Calculated properties

- CsRb2MgI5 (space group Immm): r²SCAN minimum optical phonon frequency ω_min at the Γ point (imaginary modes negative) 24.42 1/cm, ⟨ε_∞⟩ 2.978, directionally averaged long-wavelength refractive index 1.726
- Ru₇Ir (space group #123): GGA-PBEsol minimum optical phonon frequency ω_min at the Γ point (imaginary modes negative) -207.5 1/cm
- YHf₂Al₄ (space group #139), biaxial ε_∥ = -1.6%, (001) plane: HSE DOS within ~0.2 eV of E_F 0.545 states/eV per atom
- (010) SnSiO₃ surface (space group #13), Sn₂O₂ (out of Sn₂O₆) termination above 4 O (out of Sn₂O₆) and 2 Si: r²SCAN perpendicular relaxation of the outermost tin atoms away from the slab's central plane 0.05 Å, perpendicular relaxation of the outermost oxygen atoms away from the slab's central plane -0.22 Å
- Rh₂AgZn₃ (space group #123): r²SCAN Bader volume averaged over Rh sites 16.5 Å^3, Bader volume averaged over Ag sites 17.2 Å^3, Bader volume averaged over Zn sites 11.2 Å^3
- Ca₃AsIBr₂ (space group #123): TM calculated energy gap 1.5 eV
- ZrIrP (space group #189): r²SCAN J_s 0.032 T, electron spin polarisation at ε_F -30 %
- HgGaSCl (space group #156): r2SCAN+rVV10 n(Hg 5d) per atom summed over filled states 10, band center ε_5d − E_VBM of occupied Hg states -5.10 eV, n(Ga 4s) per atom summed over filled states 0.9, band center ε_4s − E_VBM of occupied Ga states -8.99 eV, n(Ga 4p) per atom summed over filled states 1.6, n(S 3p) per atom summed over filled states 4.5
- CrCuTe₄ (space group #10): HSE DOS within ~0.2 eV of E_F 0.186 states/eV per atom, spin polarization near E_F 22.77 %, largest local spin magnetic moment μ_spin 3.389 μB
- C₁₆H₃₆I₈N₄O₄Pb₃ (space group #2): r2SCAN+rVV10 shifted to the HSE06 gap refractive index for 589 nm light polarised at an angle of 43° to the b-axis 1.95, refractive index for 589 nm light polarised at an angle of 51° to the b-axis 2.05, principal refractive index at 589 nm (axis inclined 40° to c) 2.11
- CoGa₂S₄ (space group #82): r²SCAN formation energy -0.8 eV/atom
- HfTaN₃ (space group #32): r²SCAN volume 12 Å^3/atom
- W3MoS3Se5 (space group P3m1), -2% biaxial strain in the (0001) plane: r2SCAN+D3(BJ) lattice parameter a 3.182 Å, lattice parameter c 25.85 Å, density 8.341 g/cc, mean nearest-neighbor separation 2.454 Å, minimum distance from Se to its nearest neighbors 2.502 Å, maximum first-shell bond length around selenium 2.514 Å
- (111̄) Zr(C₂O₄)(OH)₂ surface (space group #15), H termination above O, from the bulk band edges: r²SCAN surface ionisation energy 7.4 eV
- Ti2AlC (space group R-3m): r²SCAN incompressibility 142 GPa [experiment: Ti2AlC (P63/mmc): bulk modulus = 139.6 GPa (300 K, resonant ultrasound spectroscopy)]
- TbBi₂O₄Br (space group #123): r²SCAN (remark: 4f levels left out) pressure coefficient of the band gap dE_g/dP -37.9 meV/GPa, calculated band gap volume deformation potential 2.52 eV, calculated logarithmic volume derivative of the minimum direct bandgap 1.81 eV, hydrostatic bulk modulus 66.5 GPa